Calculated properties

r2SCAN+rVV10 run on STe8 (C2, no. 5), temperature: 300 finished: maximum directional lattice thermal conductivity at 300 K from the Boltzmann transport equation with r2SCAN = 1.65 W/(m K), Tr(κL)/3 of the isotopically pure material at 300 K (BTE, r2SCAN functional) = 1.11 W/(m K), Γ_4ph/Γ_total of heat-carrying phonons at 300 K (r2SCAN, BTE) = 6.8 %, phonon mean free path at 50% cumulative lattice thermal conductivity at 300 K (BTE, r2SCAN) = 24.1 nm, lattice thermal conductivity along the a axis at 300 K from the Boltzmann transport equation with r2SCAN = 1.35 W/(m K), κ_lat,b (300 K, BTE, r2SCAN) = 0.79 W/(m K)
r2SCAN+rVV10 run on KTe2Y (R-3m, no. 166) finished: stiffness coefficient c11 = 64.1 GPa, stiffness coefficient c12 = 16.9 GPa, stiffness coefficient c13 = 19.8 GPa, stiffness coefficient c33 = 49.5 GPa, stiffness coefficient c44 = 23.0 GPa, stiffness coefficient c14 = 9.4 GPa
CAM-B3LYP run on zinc-blende BeSe (F-43m), -1.2% biaxial strain in the (111) plane finished: calculated VBM–CBM gap = 6.4 eV [lab value: unstrained BeSe (F-43m): band gap = 4.2 eV]
r2SCAN meta-GGA run on Ti3Nb2Pd (P4/mmm) finished: (ρλ)_max (worst transport axis) = 27.9 ×10⁻¹⁶ Ω m²
r2SCAN meta-GGA run on niobium diarsenide (NbAs2) (C2/m, no. 12) finished: lattice parameter a = 9.371 Å, b = 3.415 Å, c = 7.836 Å, calculated density = 7.386 g/cm³, mean distance to the closest neighbouring atom = 2.609 Å, cell angle beta (conventional cell) = 119.5 deg [lab value: a = 9.402, b = 3.395, c = 7.821 Å (powder X-ray diffraction, on the paper's own axes), density = 7.41 g/cm³ (monoclinic)]
LC-ωPBE+SOC run on HfTiN2S (I4mm), +1% biaxial strain in the (001) plane finished: lowest optical-branch frequency at the BZ center (negative for an imaginary mode) = 58.24 cm^-1
GGA-PBEsol run on CoRh4Ti5 (P4/mmm, no. 123) finished: V/N = 14 Å^3/atom
HSE06 + spin-orbit coupling run on AlAs0.75P0.25/Al0.0625Ga0.9375As interface on a (001) GaAs substrate finished: conduction band step from AlAs0.75P0.25 to Al0.0625Ga0.9375As = 0.065 eV, valence band step from Al0.0625Ga0.9375As to AlAs0.75P0.25 = -0.632 eV, calculated band gap of AlAs0.75P0.25 = 1.941 eV, calculated band gap of Al0.0625Ga0.9375As = 1.373 eV
HLE17 run on Ge2NZr6 (P-31m, no. 162) finished: density of states N(E) averaged over approximately EF ± 0.4 eV = 0.902 states/eV per atom
mBJ run on CdPRb (P4/nmm, no. 129) finished: directional harmonic mean hole mass ⟨1/mh*⟩⁻¹ = 0.665 m_0
r2SCAN meta-GGA run on Bi2MgTiO6 (R3), (02-21) surface (remark: perhaps lowered by a distortion) finished: γ_surf = 0.9 J/m^2
HSE06 hybrid DFT run on (10-10) Al3Cl12Tb surface (P3112, no. 151), outermost layer 2 Cl, subsurface 2 Cl (out of TbCl2), 2 Al, 2 Cl, 2 Cl, 2 Cl and Tb2Cl6, from the bulk band edges (remark: 4f levels left out) finished: valence band maximum below the vacuum level = 9.3 eV
r2SCAN meta-GGA run on MnO2Zn (I-42d, no. 122) finished: Néel point = 351 K, mean-field ordering temperature = 564 K, Curie-Weiss temperature θCW = -565 K, magnon energy bandwidth = 62 meV, maximum magnon velocity = 22 km/s, minimum magnon velocity v_min = 14 km/s
r2SCAN meta-GGA run on Ga3La2Pd4Si (P-4m2, no. 115) finished: bulk modulus = 111 GPa
r2SCAN+rVV10 run on Ga2SSeTe (Cc, no. 9) finished: stiffness coefficient c44 = 20.1 GPa, stiffness coefficient c55 = 16.6 GPa, stiffness coefficient c66 = 27.8 GPa, stiffness coefficient c15 = -3.3 GPa, stiffness coefficient c25 = 1.4 GPa, stiffness coefficient c35 = -4.3 GPa
HSE06 hybrid DFT run on Al3Mn2Pt (Pmmm, no. 47), magnetic moments in a 90° spiral finished: total magnetic moment per atom = 0.0 Bohr magnetons per atom
r2SCAN meta-GGA run on ν-dysprosium orthoborate (P-1, no. 2) (remark: without LO-TO splitting) finished: highest-frequency Γ mode without LO–TO splitting = 1367 cm^-1
r2SCAN meta-GGA run on NPdTi3 (Imma, no. 74) finished: interband ε2 at 0.5 eV = 41, interband ε2 at 0.75 eV = 38, interband ε2 at 1 eV = 38, interband ε2 at 1.25 eV = 33, interband ε2 at 1.5 eV = 23, interband ε2 at 2 eV = 20
HSE06 + spin-orbit coupling run on cubic sodium tetraselenophosphate (I-43m, no. 217), hole-type charge carriers finished: largest ratio of power factor to scattering time at 300 K = 7.1 ×10¹⁰ W/(m K² s), largest ratio of power factor to scattering time at 600 K = 22 ×10¹⁰ W/(m K² s), largest ratio of power factor to scattering time at 900 K = 41 ×10¹⁰ W/(m K² s)
r2SCAN meta-GGA run on Cu5Sc5O13 (P1), neutral O vacancy, site 1a at 0.9 0.05 0.8, O-rich finished: unrelaxed defect formation energy = 2.01 eV, change in net magnetic moment = 2 μ_B
r2SCAN+rVV10 with HSE06 band edges run on Na3AgO2(110)/BaZrO3(100) heterostructure finished: valence band step from BaZrO3 to Na3AgO2 = 1.47 eV, conduction band step from BaZrO3 to Na3AgO2 = -0.914 eV
r2SCAN meta-GGA run on bixbyite diindium trioxide (Ia-3, no. 206), gallium-gallium pair (GaIn–GaIn) finished: Eb for (Ga_{In}-Ga_{In})^0 formed from Ga_{In}^0 + Ga_{In}^0 (energy cost of separating the pair) = -0.14 eV
PET-OMat-S (machine-learned potential) run on NbNiRuW (Pmmm, no. 47) finished: lowest optical-branch frequency at the BZ center (negative for an imaginary mode) = 96.59 cm^-1
HSE06 hybrid DFT run on Ca2NbNiO6 (P21/m, no. 11) finished: calculated VBM–CBM gap = 0.2 eV
r2SCAN meta-GGA run on orthorhombic LaInO3 (Pnma), -0.75% uniaxial strain along [100] (remark: without LO-TO splitting) finished: highest-frequency Γ mode without LO–TO splitting = 616 cm^-1
AM05 run on Ag5O4PTe (P4/nmm, no. 129) finished: V/N = 16 Å^3/atom
r2SCAN+rVV10 run on Fe(110) on Si3N4(10−10) (β-silicon nitride structure) (remark: this method failed its lab check) finished: interface separation energy = 2.95 J/m^2, Wad (capped at 2γ_metal) = 2.95 J/m^2, wetting angle = 88 deg
r2SCAN+rVV10 shifted to the HSE06 gap run on AgBSe2 (P-1, no. 2) finished: long-wavelength refractive index = 2.51, electronic part of the relative permittivity (εel) = 6.28, RI at 589 nm = 2.78, birefringence in the long-wavelength limit = 0.471, birefringence at 589 nm = 0.700, direct absorption edge (α = 1 μm⁻¹) = 2.32 eV
r2SCAN meta-GGA run on Al2Rh2Si (P-3m1, no. 164), in the Co2Al2Si lattice finished: density of states N(E) averaged over approximately EF ± 0.2 eV = 0.314 states/eV per atom, isotropic shear modulus μ (Hill approximation) = 112.0 GPa, Young's modulus (Voigt–Reuss–Hill average) = 302.9 GPa, C11 = 482.5 GPa, C12 = 300.0 GPa, C13 = 243.3 GPa
r2SCAN meta-GGA run on In4O8SrY (R3m, no. 160) finished: interband ε2 at 3 eV = 0.30, interband ε2 at 5 eV = 1.8
r2SCAN meta-GGA run on MgPdRuSn (F-43m, no. 216) (remark: metallic, and in good metals electrons carry most of the heat) finished: ratio of bulk to shear moduli (K/G) = 2.62, longitudinal speed of sound = 5.03 km/s, shear sound velocity = 2.53 km/s, average speed of sound = 2.83 km/s, ΘD = 335 K, glass limit of κ_lat = 0.89 W/(m K)
r2SCAN meta-GGA run on Ca4Ta2O9 (P21/c) finished: stiffness coefficient c46 = 0.4 GPa